In3Zr on amorphous ZrO2 was studied in r2SCAN with HSE06 band edges (remark: a learned potential made the glass; doubtful), where its hole barrier equals 4.00 eV.
Within HSE06 + SOC, conduction-band electrons in Ag2HgSiTe4 [I-42m] is found to have a highest power factor over relaxation time (300 K) of 3.9 ×10¹⁰ W/(m K² s), a highest power factor over relaxation time (600 K) of 13 ×10¹⁰ W/(m K² s) and a highest power factor over relaxation time (900 K) of 25 ×10¹⁰ W/(m K² s).
Within r2SCAN+rVV10 with HSE06 band edges, antifluorite-structured Li2O(111) covered by Ni(001) is found to have an electron barrier of 4.46 eV.
K2Lu(CO3)(PO4) [P21/m] was studied in r²SCAN, where its mean Bader charge (K) equals 0.88 e, its mean Bader charge (Lu) equals 2.27 e, its mean Bader charge (C) equals 2.35 e, its mean Bader charge (P) equals 3.87 e and its mean Bader charge (O) equals -1.47 e.
Within r²SCAN, Pt7In [Fm-3m] is found to have a mean Bader charge (Pt) of -0.17 e and a mean Bader charge (In) of 1.16 e.
NaNiHP2O7 [P-1] was studied in HSE06, where its sizes of the largest moments within atomic spheres (Ni) equals 1.75 μB.
the (011) Ba2FeSbS5 surface [Pnma] (terminated by BaS over SbS2, from the bulk band edges) was studied in r2SCAN+rVV10, where its surface ionization energy equals 4.57 eV.
C12H12CdO6 [C2/c] was studied in r2SCAN+rVV10, where its bulk over shear modulus equals 2.16, its longitudinal sound speed equals 3.63 km/s, its transverse sound speed equals 1.94 km/s, its mean sound speed equals 2.17 km/s, its Debye temperature equals 306 K and its minimum lattice thermal conductivity equals 0.94 W/(m K).
A nitrogen antisite on the silicon site (N(Si)) in BaSi2O2N2 [Pbcn] was studied in HSE06, where its transition level above valence band (+1/-1) equals 2.44 eV, its transition level below conduction band (+1/-1) equals 1.99 eV, its transition level above valence band (-1/-2) equals 3.31 eV and its transition level below conduction band (-1/-2) equals 1.13 eV.
B2 lead sulfide (at a pressure of 3 GPa) was studied in PET-MAD-S 1.6 (machine-learned potential), where its volume equals 22.9 Å³ per atom. In experiments on PbS (Fm-3m) at ambient pressure, the volume is 26.06 Å³/atom (250 K, diffraction).
Within r²SCAN, Sc6Sb2P [P-62m] is found to have a net spin moment (with spin-orbit coupling) of 2.11 μB per formula unit.
Within r2SCAN+rVV10, cubic GeTe(100)/Ba2PdF6(100) is found to have a work of separation of 0.573 J/m², a shortest distance across of 2.07 Å and an interface dipole of 0.0666 eV.
Within r²SCAN, Tl3SrZn2F9 [P-3m1] is found to have a nearest neighbours (Zn–F) of 1.99 Å, a nearest neighbours (Sr–F) of 2.38 Å and a nearest neighbours (Tl–F) of 2.82 Å.
GaAl3P2As2 [Pmm2] (at a pressure of 4.5 GPa) was studied in r²SCAN, where its lowest optical phonon at the zone centre (negative if imaginary) equals 86.34 cm⁻¹, its mean lattice thermal conductivity at 300 K equals 43.71 W/(m K) and its mean lattice thermal conductivity at 300 K with a single isotope of each element equals 44.22 W/(m K).
tetragonal CHN [I4mm] (at a pressure of 0.5 GPa) was studied in LDA (remark: without LO-TO splitting), where its highest zone-center phonon frequency equals 2847 cm⁻¹.
Within r2SCAN+rVV10, Rb2PrCl5 [Pnma] is found to have an elastic constant (C44) of 18.8 GPa, an elastic constant (C55) of 8.0 GPa and an elastic constant (C66) of 15.5 GPa.
La6Ir2Te3Se [C2/m] was studied in r2SCAN+rVV10, where its plasma frequency equals 1.77 eV, its rms Fermi velocity equals 2.70 ×10⁵ m/s, its resistivity times mean free path equals 47.4 ×10⁻¹⁶ Ω m², its lowest plasma frequency equals 1.13 eV, its highest plasma frequency equals 2.10 eV and its resistivity times mean free path along best axis equals 33.8 ×10⁻¹⁶ Ω m².
Sn4S2SeTe [R3m] was studied in r²SCAN, where its calculated smallest direct gap equals 0.285 eV.
Holes in Sm4O4Se3 [Amm2] was studied in r2SCAN + SOC, where its highest power factor over relaxation time (300 K) equals 43 ×10¹⁰ W/(m K² s), its highest power factor over relaxation time (600 K) equals 86 ×10¹⁰ W/(m K² s) and its highest power factor over relaxation time (900 K) equals 110 ×10¹⁰ W/(m K² s).
Within r²SCAN, Ta4WMn [P4/mmm] (remark: metallic, and in good metals electrons carry most of the heat) is found to have a bulk over shear modulus of 2.72, a longitudinal sound speed of 4.62 km/s, a transverse sound speed of 2.30 km/s, a mean sound speed of 2.58 km/s, a Debye temperature of 302 K and a minimum lattice thermal conductivity of 0.80 W/(m K).
O on Se's site in YScO2Se [P21/m] was studied in r2SCAN with HSE06 band edges, where its transition level above valence band (+1/0) equals 0.20 eV, its transition level below conduction band (+1/0) equals 3.05 eV, its transition level above valence band (0/-1) equals 2.83 eV and its transition level below conduction band (0/-1) equals 0.41 eV.
Within r²SCAN, FeNi5 [C2/m] (remark: metallic, and in good metals electrons carry most of the heat) is found to have a bulk over shear modulus of 2.10, a longitudinal sound speed of 6.19 km/s, a transverse sound speed of 3.34 km/s, a mean sound speed of 3.73 km/s, a Debye temperature of 503 K and a minimum lattice thermal conductivity of 1.5 W/(m K).
K4Nb2S11 [Pca21] was studied in PBE+D3, where its formation energy equals -0.96 eV per atom.
Within r2SCAN+rVV10, C15H14BrN2O3V [Pc] is found to have an energy above hull of 231 meV/atom, a cohesive energy of 5.07 eV/atom and a density of 1.82 g/cm³.
an IrO2(110)/BaS3(001) Schottky contact was studied in r2SCAN+rVV10 with HSE06 band edges (remark: this method failed a lab check: a barrier's change between two metals on one substrate), where its electron barrier equals 1.33 eV and its hole barrier equals 1.13 eV.
the (11-20) Mg7Si6PoF42 surface [R-3] was studied in r²SCAN, where its surface energy equals 0.75 J/m².
Cd4OS3 [Pmn21] was studied in r²SCAN (remark: signs depend on the cell's orientation), where its Pockels coefficient (r33) equals 0.82 pm/V, its Pockels coefficient (r51) equals -0.55 pm/V, its Pockels coefficient (r23) equals -0.49 pm/V, its Pockels coefficient (r42) equals -0.49 pm/V and its Pockels coefficient (r13) equals -0.47 pm/V.
Within LDA, Zr2NbIr [Ama2] is found to have a volume of 17.8 Å³ per atom.
The (100) surface of Tl2SnTe3 [Pnma] was studied in r²SCAN (remark: perhaps lowered by a distortion), where its surface energy equals 0.18 J/m².
Within HSE06, C16H9ClF3N3O2 [Pc] is found to have a calculated least direct gap of 3.99 eV and a calculated band gap with spin-orbit coupling of 3.99 eV.
Within r²SCAN, Hf2TiFe2Pd2As4 [Pm] is found to have a net magnetic moment of 0.37 μB per atom.
Within r²SCAN, WNiSi [Pnma] is found to have an interband ε2 (0.5 eV) of 66, an interband ε2 (0.75 eV) of 47, an interband ε2 (1 eV) of 39, an interband ε2 (1.25 eV) of 27, an interband ε2 (1.5 eV) of 21 and an interband ε2 (2 eV) of 19.